Calculated properties

| Crystal | Space group | System | Theory | Remark | Result | experiment |
|---|---|---|---|---|---|---|
| tetragonal Mn2ErSi2 | No. 139 | - | MACE-MPA-0 (machine-learned potential) | - | atomic volume 15.6 Å^3/atom | - |
| Sr4RuGaO8 | Cmmm | - | LDA | not the ground state; doubtful: it includes the strain energy of another functional's geometry | ΔE_f -2.63 eV per atom | - |
| rhombohedral SnS2 (tin(IV) sulfide) | No. 166 | +1.6% biaxial strain in the (0001) plane | HSE06+D3(BJ) | - | lowest Γ-point phonon frequency excluding acoustic modes (imaginary reported as negative) 28.71 cm^-1 | - |
| NbCu2 | P6/mmm | (11-20) surface, 10.6 Å film | HSE12s+SOC | doubtful: it includes the strain energy of another functional's geometry | surface energy per unit area 2.17 J m⁻² | - |
| HP-Bi2O3 | P31c | holes | r2SCAN + spin-orbit coupling | - | largest ratio of power factor to scattering time at 300 K 10 ×10¹⁰ W/(m K² s); largest ratio of power factor to scattering time at 600 K 20 ×10¹⁰ W/(m K² s); largest ratio of power factor to scattering time at 900 K 24 ×10¹⁰ W/(m K² s) | - |
| monoclinic Mg2CaF6 | No. 12 | at 600 K | r²SCAN | - | 3rd-order/2nd-order force ratio in percent for thermal displacements with classical statistics 26; percentage contribution of four-phonon processes to the scattering of heat-carrying phonons 22; coherences' conductivity κ_C as a percentage of total lattice thermal conductivity 29 | - |
| orthorhombic In2AgAu2Ni3 | No. 38 | - | GGA-PBEsol | - | ΔE_f -0.02 eV per atom | - |
| cubic ScRbFr2I6 | No. 225 | - | r2SCAN+rVV10 shifted to the HSE06 gap | - | photon energy hν at the 10 per micron onset of direct absorption 3.98 eV; direct-transition absorption coefficient α(589 nm) 0.00 per μm; maximum theoretical PV efficiency for a 0.5-micrometer-thick absorber (direct absorption only) 0.4 % | - |
| tetragonal PtPdIrRu | No. 99 | (101) slab, Ru-terminated, with Pt beneath and, on the other side, Ir-terminated, with Pd beneath | r²SCAN | - | mean specific surface energy 2.47 J m⁻²; average isotropic surface stress (positive = tensile) 3.4 N/m | - |
| cubic TaCuSr2O6 | No. 225 | - | r²SCAN | - | antiferromagnetic transition temperature 255 K; mean-field estimate of the ordering temperature 348 K; Θ_CW -339 K; bandwidth of the spin-wave dispersion 104 meV; speed of the fastest magnons 71 km s⁻¹ | - |
| tetragonal Ag4TiSc | No. 123 | - | PET-OMat-S (machine-learned potential) | without LO-TO splitting | highest optical phonon frequency at Γ 218 cm^-1 | - |
| rhombohedral CoLa2Ba2Te2O12 | No. 148 | - | r²SCAN | - | highest spin moment of any atom 2.635 μ_B | ordered moment 0.63 μB (for Co, 1.6 K, powder neutron diffraction) |
| tetragonal Au2KSbSe4 | No. 121 | - | r²SCAN | doubtful: it relaxed to a cell whose proportions differ from the given one's by over 8% | lowest Γ-point phonon frequency excluding acoustic modes (imaginary reported as negative) -55.02 cm^-1 | - |
| hexagonal Sn6Ta6Hf | No. 191 | - | r²SCAN | - | interband ε_2 at 3 eV 17; interband ε_2 at 5 eV 14 | - |
| trigonal Au3PdSb6 | No. 156 | - | rVV10 | doubtful: it includes the strain energy of another functional's geometry | ΔE_f 0.02 eV per atom | - |
| rhombohedral Hf2CSb | No. 166 | - | r²SCAN | - | density of states at the Fermi level with spin-orbit coupling 0.46 per eV per atom | - |
| rhombohedral Sn2Ge2Si3 | No. 160 | +0.8% biaxial strain in the (0001) plane | GFN1-xTB (tight binding) | - | strain energy per atom 1.021 meV/atom; average in-plane normal stress (+ tensile, − compressive) 0.803 GPa | - |
| tetragonal Al2AuTi | No. 123 | - | PBEsol+DMFT | - | calculated E_gap 0.00 eV | - |
| Ga(IO3)3 | P63 | (11-20) surface | r2SCAN+rVV10 | perhaps lowered by a distortion | surface energy per unit area 0.68 J m⁻² | - |
| P21/m ZrTe3(001) on F-43m TiPtGe(100) | - | - | r2SCAN+rVV10 | - | minimum interfacial distance 2.63 Å; interface dipole 0.438 eV | - |
| hexagonal RhY | No. 194 | - | r2SCAN+D3(BJ) | - | calculated E_gap 0.00 eV | - |
| monoclinic Zn2Pt4Y3Ca | No. 5 | - | GAM | - | density of states N(E) averaged over approximately E_F ± 0.2 eV 0.571 states/eV per atom | - |
| AgCu2TaS4 | P-42m | - | r²SCAN | - | shear modulus G 19.6 GPa; Young's modulus 49.6 GPa; lateral contraction ratio ν 0.26; density ρ 4.93 g/cm3; bulk modulus (K) 34.7 GPa; Ranganathan–Ostoja-Starzewski anisotropy index 1.4 | - |
| fcc Ni(100) deposited on monoclinic BiVO4(010) | - | - | r2SCAN+rVV10 | - | minimum interfacial distance 1.89 Å; interface dipole -0.419 eV | - |